Computed values

With DFT (PBE), we obtain for AlB2-type NbB2 [P6/mmm] (+2% biaxial strain in the (11-20) plane) a computed band gap of 0.00 eV. As measured, unstrained NbB2 (P6/mmm) has a band gap of 0 eV (a metal, no gap). Calculations on cubic double perovskite Ba2ScTaO6 with DD-r2SCANH with spin-orbit coupling yield a computed band gap of 5.45 eV. As measured, it has a band gap of 4.66 eV (powder, diffuse reflectance). Calculations on GaAsO3 [P-1] with hybrid DFT (HSE06) yield a computed band gap of 4.90 eV. Calculations on KTlTe2 [P63/mmc, no. 194] with hybrid DFT (HSE06) yield a computed band gap of 1.39 eV. Calculations on AlBN2 [P3m1] (at 8 GPa) with GW (G₀W₀@PBE) yield a computed band gap of 5.50 eV. With DFT (PBE), we obtain for ScGaO3 [R32, no. 155] a computed band gap of 3.65 eV. Calculations on Ti2O3F2 [Cmmm, no. 65] with hybrid DFT (HSE06) yield a computed band gap of 4.23 eV. With GW (G₀W₀@r2SCAN), we obtain for CdSeO3 [P21/c, no. 14] a computed band gap of 6.01 eV.